At the HISS+SOC level, AgBaLaS3 [P21/m] shows a calculated smallest direct gap of 2.688 eV.

According to HSE06 hybrid DFT, Al2As5BGa2 [R3m] (+1.5% biaxial strain in the (10-10) plane, other dimensions held) has a calculated smallest direct gap of 0.726 eV, an energy relative to the unstrained cell of 5.809 meV/atom and a mean in-plane stress, positive in tension of 2.845 GPa.

At the DD-r2SCANH level, GeN8Si5 [F-43m] (at 6 GPa) shows a calculated smallest direct gap of 5.608 eV.

According to HISS, BaFScSi [P4/nmm] (-1.5% biaxial strain in the (100) plane) (remark: doubtful: the k-points may have missed a band edge, or a crossing of bands) has a calculated smallest direct gap of 1.594 eV.

According to r2SCAN+rVV10, NaAlW2O8 [P-3m1] has a calculated smallest direct gap of 5.102 eV.

At the LC-ωPBE level, Li2MgZnSb2 [P-4m2] shows a calculated smallest direct gap of 5.232 eV.

According to HISS, the (100) face of Pb3Se4Sn [I4/mmm] (9.1 Å film) has a calculated smallest direct gap of 0.971 eV.

According to evGW@r2SCAN, BeHgS2Se2Zn2 [P2] (+3% shear strain between [001] and [010]) has a calculated smallest direct gap of 2.418 eV.

According to B1WC, beryllium telluride (BeTe) [P-3m1] has a calculated smallest direct gap of 3.595 eV. As measured, BeTe (zinc blende, F-43m) has a smallest direct gap of 4.1 eV (300 K, optical reflection).

According to r2SCAN+D3(BJ), Cl5Cs2NbO [I4mm] has a calculated smallest direct gap of 2.483 eV.

According to HSE06+D3(BJ), C14H4S12 [P-1] (at 4 GPa) has a calculated smallest direct gap of 1.582 eV.

According to DD-RSH-CAM, Ba2BiO6Sc [R-3] has a calculated smallest direct gap of 4.685 eV.

According to r2SCAN meta-GGA, hexagonal dilithium peroxide (+1.6% biaxial strain in the (10-10) plane, other dimensions held) has a calculated smallest direct gap of 2.674 eV. Measurements on unstrained LiO (P63/mmc) find an optical gap of 3.0 eV (powder, 295 K, UV/Vis diffuse reflectance).

According to DFT-LDA, barium dioxide (BaO2) [Immm] has a calculated smallest direct gap of 1.959 eV.

At the HSE06+D3 level, mercury dichloride (HgCl2) [Pnma] shows a calculated smallest direct gap of 4.341 eV. In the lab, it shows a band gap of 4.4 eV.

According to PBE0, Hg2P4SiSn [I-4] has a calculated smallest direct gap of 1.821 eV.

At the HSE06 hybrid DFT level, Na3SSe3Ta [R3m] shows a calculated smallest direct gap of 3.890 eV.

According to r2SCAN meta-GGA, Na2SrSnSe4 [I-42m] has a calculated smallest direct gap of 2.480 eV.

According to B1WC, CdHg3Se2Te2 [Cmm2] (on the lattice of MgHg3Se2Te2) (remark: doubtful: the k-mesh, or the interpolation on it, may be too coarse) has a calculated smallest direct gap of 0.414 eV.

According to PBE0-1/3, hexagonal close-packed argon (at 2 GPa) has a calculated smallest direct gap of 12.16 eV. In experiments on Ar (Fm-3m) at ambient pressure, the optical gap is 12.06 eV (n=1 exciton in vacuum-ultraviolet absorption).

According to DD-r2SCANH, Al2MgS2Se2 [C2] has a calculated smallest direct gap of 4.378 eV.

According to DFT (PBEsol), Al3AsInSb3 [R3m] (on the lattice of InAl3PSb3) has a calculated smallest direct gap of 0.775 eV.

At the vdW-DF level, Cs2F6GaRb [R-3] shows a calculated smallest direct gap of 5.894 eV.

According to M11, BGa2In3Sb6 [P3m1] (remark: doubtful) has a calculated smallest direct gap of 2.631 eV.

At the rev-vdW-DF2 level, indium(II) telluride (InTe) [R-3m] (-1.6% biaxial strain in the (0001) plane) shows a calculated smallest direct gap of 0.379 eV. Experiment gives unstrained InTe (tetragonal TlSe-type, I4/mcm) a band gap of 0.4 eV (77 K, scanning tunnelling spectroscopy).

At the HSE06 hybrid DFT level, HgTe2Zn [P-4m2] (+3% biaxial strain in the (001) plane, other dimensions held) shows a calculated smallest direct gap of 0.710 eV.

At the r2SCAN meta-GGA level, AsBa4BiHg2Sb2 [Pm] shows a calculated smallest direct gap of 0.154 eV.

According to DFT (PBEsol), AlAsGa2P2 [I-4m2] has a calculated smallest direct gap of 1.349 eV.

At the DFT (PBEsol) level, N2SrTi [P4/nmm] shows a calculated smallest direct gap of 0.699 eV. In experiments on it, the band gap is 1.63 eV (polycrystal, optical absorption edge).

According to HSE06 hybrid DFT, thallium indium telluride (TlInTe2) [I-4m2] (on the lattice of CsInTe2) has a calculated smallest direct gap of 1.120 eV.

At the HSE06 hybrid DFT level, Be2Cd3STe4 [Cm] (+4.5% shear strain between [010] and [100]) shows a calculated smallest direct gap of 1.968 eV, a hole mass (harmonic mean over directions) of 0.320 m_e, an energy relative to the unstrained cell of 3.013 meV/atom and a shear stress of 0.779 GPa.

At the HSE06 hybrid DFT level, Ag2Ca2SSe4Zr [Cm] (on the lattice of Sr2Ag2ZrSe4S) shows a calculated smallest direct gap of 1.558 eV.